DFT results

Formula	Space group	System	Functional	Remark	Result	experiment
ScSbO<sub>3</sub>	Pnma, orthorhombic	temperature: 300	Boltzmann equation in PET-MAD, on a structure that the potential relaxed and DFT didn't	-	κ<sub>C</sub>/(κ<sub>P</sub> + κ<sub>C</sub>) at 300 K (phonon BTE, ML potential) 8 %; fractional four-phonon scattering rate Γ<sub>4</sub>/Γ<sub>tot</sub> of heat-carrying phonons at 300 K from the Boltzmann transport equation (BTE) using an ML interatomic potential 4 %; thermal-conductivity-weighted median phonon mean free path at 300 K from the BTE with a machine-learning interatomic potential 24.4 nm	-
NaLiNb<sub>2</sub>O<sub>6</sub>	R3, rhombohedral	neutral Nb<sub>Li</sub>, periodic cell with 40 atoms	DFT (PBE)	doubtful	max. atomic spin moment m<sub>s</sub> 0.968 μ_B	-
OsRu3As8	C2/m	-	HSEsol	doubtful: the step to a band edge, which was taken from another method's bands, may not hold here	theoretical band gap E<sub>g</sub> 1.23 eV	-
rock-salt LaP	Fm-3m	+0.75% uniaxial strain along [001]	LDA (VWN)	-	mean density of states in a window of roughly ±0.2 eV centred on E<sub>F</sub> 0.096 states/eV per atom	-
U<sub>2</sub>CAs	R-3m, rhombohedral	-	DFT (r2SCAN)	-	total magnetic moment per atom 0.00 μB/atom	-
cubic rubidium hexabromostannate	-	-	DFT (PBEsol)	-	shear modulus (VRH average) 6.59 GPa; VRH Young's modulus 16.89 GPa; C<sub>11</sub> 18.82 GPa; C<sub>12</sub> 9.86 GPa; C<sub>44</sub> 8.54 GPa	C11 = 19 GPa (Brillouin scattering / ultrasonics), C12 = 10.4 GPa (Brillouin scattering / ultrasonics), C44 = 8.4 GPa (Brillouin scattering / ultrasonics)
CsPdSn	P2<sub>1</sub>/m, monoclinic	-	DFT (r2SCAN)	-	total magnetic moment per atom 0.00 μB/atom	-
LiCAF (LiCaAlF<sub>6</sub>)	P312, trigonal	-	r2SCANh	-	total magnetic moment per atom 0.00 μB/atom	-